First-principles data

| Formula | Symmetry | System | measured | Method | Remark | Result |
|---|---|---|---|---|---|---|
| TiSe | P-6m2 | - | TiSe (P63/mmc): volume 17.06 Å³/atom (diffraction) | LDA | - | volume 16.1 Å³/atom |
| Ca2SnO4 (dicalcium stannate) | Pbam, no. 55 | Ca vacancy, in the growth that favours it most | - | r2SCAN with HSE06 band edges | further charges may be stable | formation energy with Fermi level in mid gap 2.25 eV |
| KCaCu2Cl6 | P-1, no. 2 | - | - | r2SCAN+U+rVV10 | - | states at the Fermi level 0.78 per eV per atom |
| Cu2MgS2 | P-3m1, no. 164 | - | - | r²SCAN | - | mean electron mass 0.20 m_e |